{"formula": "C13H8N2O5", "sg": "P-1", "xc": "r²SCAN+rVV10", "electron mass (at 20° from a) [m_e]": 5.2, "electron mass (at 14° from [011]) [m_e]": 7.3, "electron mass (at 16° from [1−11]) [m_e]": 12}
{"formula": "SrCu2GeS4", "sg": "P3221", "xc": "DFT-HSE06", "calculated least direct gap [eV]": 2.51, "calculated band gap with spin-orbit coupling [eV]": 2.48, "density [g/cm³]": 4.11, "energy above competing phases [meV/atom]": -33, "observed": "SrCu2GeS4 (trigonal): band gap 2.8 eV, density 4.12 g/cm³ (from lattice parameters, X-ray)"}
{"formula": "LiCuZrS3", "sg": "P21/m", "xc": "DFT-r2SCAN", "electrons per atom (filled shells, Cu 3d)": 9.7, "band centre from the valence band top (filled shells, Cu 3d) [eV]": -2.43, "electrons per atom (filled shells, Zr 4d)": 2.7, "electrons per atom (filled shells, S 3p)": 4.8, "band centre from the valence band top (filled shells, S 3p) [eV]": -3.14}
{"formula": "RbNaPtC2", "sg": "P3m1", "xc": "DFT (LDA)", "remark": "without LO-TO splitting", "highest zone-center phonon [cm-1]": 1810}
{"formula": "Fr2PtH2", "sg": "I4/mmm", "xc": "r²SCAN+rVV10", "hole mass (in the ab plane) [m_e]": 1.1}
{"formula": "Sc2Mn2Si2C", "sg": "C2/m", "xc": "DFT-r2SCAN", "nearest neighbours (Mn–C) [Å]": 1.82, "nearest neighbours (Mn–Si) [Å]": 2.31, "nearest neighbours (Sc–C) [Å]": 2.41}
{"formula": "NbO2(100) on top of c-BN(110)", "xc": "r²SCAN+rVV10 with HSE06 band edges", "valence offset (film less substrate) [eV]": 1.15, "conduction offset (film less substrate) [eV]": -3.13}
{"formula": "SrCaBiBr", "sg": "R3m", "xc": "DFT-PBEsol", "elastic constant C13 [GPa]": 16.75, "elastic constant C33 [GPa]": 28.30, "elastic constant C44 [GPa]": 12.49, "Poisson's ratio (Hill average)": 0.302, "longitudinal speed of sound in a polycrystal [km/s]": 2.780, "transverse speed of sound in a polycrystal [km/s]": 1.480}
{"formula": "Ba5SiO4Br6", "sg": "C2/c", "xc": "r²SCAN+rVV10", "energy above hull [meV/atom]": 0.0, "cohesive energy [eV/atom]": 5.17, "density [g/cm³]": 4.88}
{"formula": "LiTaO3", "sg": "Cmmm", "xc": "DFT-PBEsol", "volume [Å³/atom]": 13, "observed": "LiTaO3 (R3c): volume 10.57 Å³/atom (293 K, diffraction)"}
{"formula": "Mn3Fe3(PO4)4", "sg": "P21", "xc": "r²SCAN+U shifted to the HSE06 gap", "refractive index at long wavelengths": 1.73, "electronic permittivity": 3.00, "refractive index at 589 nm": 1.75, "birefringence at long wavelengths": 0.010, "birefringence at 589 nm": 0.010, "Abbe number": 49}
{"formula": "non-crystalline C75H25 (mass density 2.624 g cm⁻³)", "xc": "r²SCAN+rVV10", "remark": "a learned potential made the glass", "Young's modulus [GPa]": 454, "mean coordination": 3.57, "mean bond length [Å]": 1.497, "formation energy [eV/atom]": 0.375, "pressure [GPa]": 17}
{"formula": "CsH2PO4", "sg": "P21/c", "xc": "DFT-HSE06", "calculated band gap [eV]": 7.1}
{"formula": "Y4Al2O9", "sg": "P21/c", "case": "for T = 300 K", "xc": "DFT-r2SCAN", "lattice thermal conductivity [W/(m K)]": 3.3, "isotopically pure lattice thermal conductivity [W/(m K)]": 3.3, "lattice thermal conductivity in 100 nm grains [W/(m K)]": 2.3, "lattice thermal diffusivity [mm²/s]": 1.4, "isochoric heat capacity [MJ/(m³ K)]": 2.31, "heat capacity weighted anharmonic linewidth percent of frequency": 2.7}
{"formula": "Na5V3F14", "sg": "Cccm", "xc": "r²SCAN+U", "nearest neighbours (V–F) [Å]": 1.91, "nearest neighbours (Na–F) [Å]": 2.24}
{"formula": "Hf2TiZn", "sg": "P4/mmm", "xc": "DFT-r2SCAN", "electrons per atom (filled shells, Hf 5d)": 3.3, "band centre from the Fermi level (filled shells, Hf 5d) [eV]": -1.55, "electrons per atom (filled shells, Ti 3d)": 2.8, "band centre from the Fermi level (filled shells, Ti 3d) [eV]": -1.12, "electrons per atom (filled shells, Zn 3d)": 9.9, "band centre from the Fermi level (filled shells, Zn 3d) [eV]": -7.21}
{"formula": "L21 Co2TaGa", "xc": "DFT-r2SCAN", "unscreened plasma energy of free electrons [eV]": 3.27, "lowest plasmon [eV]": 17.40, "sunlight absorbed by an opaque piece [%]": 53, "daylight through a 10 nm film [%]": 17, "mean interband ε2 from 800 to 2500 nm": 10}
{"formula": "K2MnZr2Se6", "sg": "C2/m", "xc": "r²SCAN+rVV10", "hole mass (along b) [m_e]": 1.6, "hole mass (along a) [m_e]": 3.0}
{"formula": "InNbO4", "sg": "P2/c", "xc": "DFT-HSE06", "calculated smallest direct gap [eV]": 4.949}
{"formula": "Rb2TlAg2Br7", "sg": "I4/mmm", "xc": "DFT-HSE06", "calculated band gap with spin-orbit coupling [eV]": 0.00}
{"formula": "Ge2As2Te5", "sg": "P-3m1", "case": "start: HSE06", "xc": "G0W0 from HSE06 with spin-orbit coupling", "margin of the class by G0W0 [eV]": 0.23, "inversion energy by G0W0 (negative if inverted) [eV]": 0.23}
{"formula": "AlAsO4", "sg": "I-4", "case": "+3% biaxial strain in the (001) plane", "xc": "DFT-PBEsol", "calculated band gap [eV]": 4.5}
{"formula": "AsS", "sg": "Fm-3m", "xc": "HSE06+D3(BJ)", "mean Fermi velocity [10⁵ m/s]": 13.40}
{"formula": "half-Heusler MgCuBi", "xc": "DFT-r2SCAN", "colour CIELAB (L*)": 75, "colour CIELAB (a*)": 0.00, "colour CIELAB (b*)": -12, "colour CIELAB (C*)": 12}
{"formula": "Ti6BP2", "sg": "P-62m", "xc": "DFT-r2SCAN", "interband ε2 (3 eV)": 16, "interband ε2 (5 eV)": 9.4}
{"formula": "Ru(10-10)/RuP2(101) Schottky contact", "xc": "r²SCAN+rVV10 with HSE06 band edges", "remark": "this method failed a lab check: a barrier's change between two metals on one substrate", "electron barrier [eV]": 0.29, "hole barrier [eV]": 0.76}
{"formula": "C26H10F2N4S2", "sg": "P-1", "case": "under 1 GPa", "xc": "r²SCAN+D3(BJ)", "electron effective mass [m_e]": 1.11}
{"formula": "Ti2Pd3Ag", "sg": "P4/mmm", "xc": "DFT-r2SCAN", "unscreened plasma energy of free electrons [eV]": 4.02, "least unscreened plasma energy over polarisations [eV]": 3.60, "lowest plasmon [eV]": 9.83, "plasmonic quality −ε1/ε2 at 633 nm": 0.01, "sunlight absorbed by an opaque piece [%]": 43, "daylight through a 10 nm film [%]": 33}
{"formula": "KC2O4N5·2H2O", "sg": "P1", "xc": "r²SCAN+rVV10", "energy above hull [meV/atom]": 482, "cohesive energy [eV/atom]": 4.24, "density [g/cm³]": 1.96}
{"formula": "cubic perovskite CaNbO3", "xc": "r²SCAN+rVV10", "magnetic moment [μB/atom]": 0.0}
{"formula": "NaErCl4", "sg": "P2/c", "xc": "r²SCAN+rVV10", "mean Bader basin volume (Na) [Å³]": 9.1, "mean Bader basin volume (Er) [Å³]": 14.4, "mean Bader basin volume (Cl) [Å³]": 33.2}
{"formula": "SrAgIn3", "sg": "I4mm", "xc": "DFT-r2SCAN", "bulk modulus [GPa]": 49}